## MgKSb [No. 129]
DFT-PBEsol results
elastic constant C44: 11.51 GPa
highest zone-centre vibration of the computed cell: 268.6 cm⁻¹
Poisson's ratio (Hill average): 0.240
longitudinal speed of sound in a polycrystal: 3.697 km/s
transverse speed of sound in a polycrystal: 2.161 km/s
elastic Debye temperature: 226.4 K

## ScYN2 [R3m]
PET-OMat-S+D3(BJ) (machine-learned potential) results
elastic constant C44: 29.39 GPa
Poisson's ratio (Hill average): 0.369
longitudinal speed of sound in a polycrystal: 6.496 km/s
transverse speed of sound in a polycrystal: 2.961 km/s
elastic Debye temperature: 393.3 K

## AlPtTi2 [No. 156]
PET-MAD-S 1.6 (machine-learned potential) results
elastic constant C44: 54.43 GPa
Poisson's ratio (Hill average): 0.393
longitudinal speed of sound in a polycrystal: 4.524 km/s
transverse speed of sound in a polycrystal: 1.899 km/s
elastic Debye temperature: 253.7 K

## Ge3Si [No. 115], ε_biax = -3% in the (001) plane
DFT-PBEsol results
elastic constant C44: 62.78 GPa
energy relative to the unstrained cell: 18.52 meV/atom
mean in-plane stress, positive in tension: -4.672 GPa
Poisson's ratio (Hill average): 0.257
longitudinal speed of sound in a polycrystal: 5.684 km/s
transverse speed of sound in a polycrystal: 3.251 km/s

## TiZrHf2N4 [No. 99]
SevenNet-l3i5 (machine-learned potential) results
elastic constant C44: 98.48 GPa
Poisson's ratio (Hill average): 0.296
longitudinal speed of sound in a polycrystal: 6.505 km/s
transverse speed of sound in a polycrystal: 3.503 km/s
elastic Debye temperature: 517.1 K

## rock-salt RbBr [Fm-3m]
DFT-PBEsol results
elastic constant C44: 3.98 GPa
Poisson's ratio (Hill average): 0.287
longitudinal speed of sound in a polycrystal: 2.608 km/s
transverse speed of sound in a polycrystal: 1.426 km/s
elastic Debye temperature: 138.2 K
measured: C44 = 3.84 GPa (NaCl type, single crystal, 298 K, adiabatic), Poisson's ratio = 0.297 (rock salt, single crystal, 300 K, Hill average of measured single-crystal constants, ultrasonic pulse), longitudinal speed of sound = 2.591 km/s (isotropic speed), transverse speed of sound = 1.4 km/s (at 298 K), Debye temperature = 131 K

## B2 TiRu [Pm-3m], at 6 GPa
DFT-PBEsol results
elastic constant C44: 102.8 GPa
Poisson's ratio (Hill average): 0.291
longitudinal speed of sound in a polycrystal: 6.907 km/s
transverse speed of sound in a polycrystal: 3.749 km/s
elastic Debye temperature: 519.6 K

## NaN3 [R-3m]
DFT-PBEsol results
elastic constant C44: -0.55 GPa

## TiSiC2 [No. 156]
PET-MAD-S 1.6 (machine-learned potential) results
elastic constant C44: 95.51 GPa
Poisson's ratio (Hill average): 0.278
longitudinal speed of sound in a polycrystal: 9.470 km/s
transverse speed of sound in a polycrystal: 5.249 km/s
elastic Debye temperature: 766.6 K

## Li [Fm-3m]
DFT-PBE results
elastic constant C44: 11.38 GPa
Poisson's ratio (Hill average): 0.322
measured: Li (Im-3m): Poisson's ratio = 0.381 (acoustic pulse-echo)

## Y2Sc2InN5 [R-3m]
MACE-MPA-0+D3(BJ) (machine-learned potential) results
elastic constant C44: 123.5 GPa
Poisson's ratio (Hill average): 0.219

## TlNaSe2 [No. 166]
MACE-MPA-0+D3(BJ) (machine-learned potential) results
elastic constant C44: 21.12 GPa
Poisson's ratio (Hill average): 0.317
longitudinal speed of sound in a polycrystal: 3.066 km/s
transverse speed of sound in a polycrystal: 1.587 km/s
elastic Debye temperature: 181.8 K

## RuWTiC [No. 187]
PET-OMAD-S (machine-learned potential) results
elastic constant C44: 47.70 GPa
Poisson's ratio (Hill average): 0.341
longitudinal speed of sound in a polycrystal: 5.788 km/s
transverse speed of sound in a polycrystal: 2.842 km/s
elastic Debye temperature: 410.2 K

## Al2BP3 [No. 156]
PET-OMAD-S (machine-learned potential) results
elastic constant C44: 45.93 GPa
Poisson's ratio (Hill average): 0.274
Vickers hardness (empirical estimate): 7.796 GPa
longitudinal speed of sound in a polycrystal: 8.133 km/s
transverse speed of sound in a polycrystal: 4.538 km/s
elastic Debye temperature: 580.4 K

## GeSSe [No. 156], -1.5% strain applied along the [0001] axis
PBE+D3(BJ) results
elastic constant C44: 12.36 GPa
Poisson's ratio (Hill average): 0.274

## InPdLi2 [No. 216]
DFT-PBEsol results
elastic constant C44: 43.76 GPa
Poisson's ratio (Hill average): 0.351

## Sn3Ge3Si2 [P3m1]
SevenNet-0 (machine-learned potential) results
elastic constant C44: 12.26 GPa

## AlIn2P2Sb [No. 119]
PET-OMAD-S (machine-learned potential) results
elastic constant C44: 23.11 GPa
Poisson's ratio (Hill average): 0.340
Vickers hardness (empirical estimate): 3.294 GPa
longitudinal speed of sound in a polycrystal: 4.395 km/s
transverse speed of sound in a polycrystal: 2.166 km/s
elastic Debye temperature: 243.8 K

## Ge4TeSe3 [No. 160]
DFT-PBEsol results
elastic constant C44: 38.44 GPa
highest zone-centre vibration of the computed cell: 142.9 cm⁻¹
energy of mixing from GeTe and GeSe in the R3m structure: 20.74 meV/atom
Poisson's ratio (Hill average): 0.228
longitudinal speed of sound in a polycrystal: 3.859 km/s
transverse speed of sound in a polycrystal: 2.290 km/s

## AlCuAgTi [No. 99]
EAM (force field) results
elastic constant C44: 47.83 GPa
Poisson's ratio (Hill average): 0.359
longitudinal speed of sound in a polycrystal: 4.765 km/s
transverse speed of sound in a polycrystal: 2.234 km/s
elastic Debye temperature: 296.3 K

## CsLaNF [R3m]
PET-MAD-S 1.6+D3(BJ) (machine-learned potential) results
elastic constant C44: 18.45 GPa

## B2 MgTl [Pm-3m]
DFT (LDA) results
elastic constant C44: 9.23 GPa
Poisson's ratio (Hill average): 0.435
longitudinal speed of sound in a polycrystal: 2.503 km/s
transverse speed of sound in a polycrystal: 0.847 km/s
elastic Debye temperature: 101.1 K

## Al4AsBi3 [P-4m2]
PET-MAD-S 1.6 (machine-learned potential) results
elastic constant C44: 39.04 GPa
Poisson's ratio (Hill average): 0.252
longitudinal speed of sound in a polycrystal: 3.958 km/s
transverse speed of sound in a polycrystal: 2.279 km/s
elastic Debye temperature: 243.0 K

## SnCuSc [No. 216]
DFT-PBEsol results
elastic constant C44: 59.40 GPa
Poisson's ratio (Hill average): 0.246
longitudinal speed of sound in a polycrystal: 5.155 km/s
transverse speed of sound in a polycrystal: 2.992 km/s
elastic Debye temperature: 368.0 K